{"compound": "ordered SnZr0.5Ti0.5O3", "space_group": "P4mm", "method": "MACE-MPA-0 (machine-learned potential)", "remark": "doubtful: it relaxed to a cell whose proportions differ from the given one's by over 8%", "lowest optical phonon at the zone centre (negative if imaginary) [cm⁻¹]": -38.89}
{"compound": "V2MoRh9", "space_group": "R3m", "method": "r²SCAN", "net magnetic moment [μB per atom]": 0.0}
{"compound": "TiAl3-type InPd3", "space_group": "I4/mmm", "method": "GGA-PBEsol", "formation energy [eV per atom]": -0.5}
{"compound": "BaLaFeTiO6", "space_group": "F-43m", "method": "r2SCAN+U", "density [g/cm³]": 6.34, "energy above competing phases [meV/atom]": 51}
{"compound": "LiBaF3 (barium lithium fluoride)", "space_group": "Pm-3m", "system": "ε_[001] = +2%, uniaxial", "lab value": "unstrained LiBaF3 (Pm-3m): band gap = 9.8 eV", "method": "GW (G0W0 from PBE)", "calculated smallest direct gap [eV]": 9.729}
{"compound": "AlB2-type MgB2", "space_group": "P6/mmm", "system": "-0.5% uniaxial strain along [11-20]", "method": "RPBE", "density of states within about 0.2 eV of the Fermi level [states/eV per atom]": 0.237, "mean Fermi velocity [10⁵ m/s]": 8.247, "energy relative to the unstrained cell [meV/atom]": 0.279, "uniaxial stress, positive in tension [GPa]": -2.045}
{"compound": "RbTlO2", "space_group": "R-3m", "method": "GW (G0W0 from PBE)", "calculated smallest direct gap [eV]": 1.938}
{"compound": "FeF4 (iron(IV) fluoride)", "space_group": "P-1", "method": "GGA-PBE", "density [g/cm³]": 2.51, "energy above competing phases [meV/atom]": 18, "cohesive energy [eV/atom]": 3.83}
{"compound": "GaSb strained by +1.45%", "method": "golden rule with model ε(q) on k·p from HSE with spin-orbit coupling, exact exchange interpolated by composition", "log10 of the direct electron Auger coefficient Cn [cm⁶/s]": -28.97}
{"compound": "shandite-type Ni3Sn2S2", "space_group": "R-3m", "system": "+1.5% (0001) biaxial strain, out-of-plane dimension fixed", "method": "GGA-PBEsol", "density of states within about 0.2 eV of the Fermi level [states/eV per atom]": 0.505, "energy relative to the unstrained cell [meV/atom]": 3.849, "mean in-plane stress, positive in tension [GPa]": 2.489}
{"compound": "ordered W0.5Mo0.5SSe", "space_group": "P3m1", "system": "under biaxial strain of +1.2% in the (0001) plane", "lab value": "W0.5Mo0.5SSe (alloy, P63/mmc): optical gap = 1.74 eV (nanostructure, UV-Vis absorbance)", "method": "HSE06@PBE", "calculated band gap [eV]": 1.1}
{"compound": "NaRhH3", "space_group": "Pm-3m", "method": "GGA-PBEsol", "phonon-limited resistivity at 300 K along the best direction [μΩ cm]": 1.50, "ratio of the highest to the lowest resistivity by direction": 1.00, "phonon-limited resistivity at 77 K by Ziman's formula [μΩ cm]": 0.08, "rise of the phonon-limited resistivity with temperature at 300 K [% per K]": 0.717, "Drude lifetime of the electrons at 300 K [fs]": 81.9, "plasma energy in PBEsol [eV]": 6.30}
{"compound": "Al2Cu", "space_group": "P-3m1", "lab value": "Al2Cu (I4/mcm): volume = 14.96 Å³/atom (diffraction)", "method": "r²SCAN", "volume [Å³ per atom]": 14}
{"compound": "CrB-type nickel monoboride", "system": "under biaxial strain of +2% in the (001) plane", "lab value": "unstrained NiB (Cmcm): band gap = 0 eV (metallic, no gap)", "method": "rev-vdW-DF2", "calculated band gap [eV]": 0.0}
{"compound": "Ba3GeTeF5", "space_group": "P-3m1", "method": "r2SCAN+rVV10", "density [g/cm³]": 5.05, "energy above competing phases [meV/atom]": 90, "cohesive energy [eV/atom]": 5.07, "states at Fermi level [per eV per atom]": 0.05}
{"compound": "Na2TiO3", "space_group": "C2/c", "method": "the RPA on the volume (on PBEsol's orbitals)", "volume by the RPA [Å³ per atom]": 13.44}